Simulation summary

Task: estimate the DFT (r2SCAN) result for IrYGe (Pnma).
Answer: atomic volume 19 Å³/atom

Q: What does DFT (r2SCAN) give for Pt₂Ni₆Sb (P1̄)?
A: The atomic volume is 13 Å³/atom.

Task: estimate the N12 result for PtAgZn2 (Fm-3m).
Answer: atomic volume 15 Å³/atom

Q: What does DFT-PBEsol give for AlPt₂Lu (Fm3̄m)?
A: The atomic volume is 17 Å³/atom.

Q: What does HISS give for Ga₅N₃As₂ (R3m) (pressure: 2.5 GPa)?
A: The atomic volume is 15 Å³/atom.

Q: What does DFT-PBEsol give for Ti₂O (Cmcm)?
A: The atomic volume is 12 Å³/atom.

Q: What does r2SCAN+rVV10 give for ScRbFr₂Br₆ (Fm3̄m)?
A: The atomic volume is 39 Å³/atom.

Task: estimate the hybrid DFT (HSE06) result for BiSrBaSbO₆ (Cm).
Answer: atomic volume 15 Å³/atom

Task: estimate the DFT (r2SCAN) result for Na₃Sb₃O₁₄As₂ (P2₁/c).
Answer: atomic volume 13 Å³/atom

Q: What does r2SCAN+rVV10 give for SrHf4Se8 (R-3m)?
A: The atomic volume is 27 Å³/atom.

Q: What does DFT (r2SCAN) give for Au₄Pd₂Ti (C2/m)?
A: The atomic volume is 16 Å³/atom.

Q: What does DFT (r2SCAN) give for Ni₂PuSi₂ (I4/mmm)?
A: The atomic volume is 15 Å³/atom.

Task: estimate the BEEF-vdW result for Tl2LiAgIBrCl2 (Pmm2).
Answer: atomic volume 33 Å³/atom

In the lab, Te3SeO8 (P-1) shows a volume of 14.64 Å³/atom (diffraction).
Q: What does r2SCAN+D4 give for Te₃SeO₈ (P1̄)?
A: The atomic volume is 15 Å³/atom.

Q: What does DFT (r2SCAN) give for Ca5V3O12(O2) (P63/m)?
A: The atomic volume is 13 Å³/atom.

Task: estimate the HSE12 result for PtPdTm₂Sb₂ (P4̄m2) (SL with (m, n) = (1, 1)) (remark: doubtful: the cells may be in different spin or electronic states, so their differences needn't come from the stated change).
Answer: atomic volume 23 Å³/atom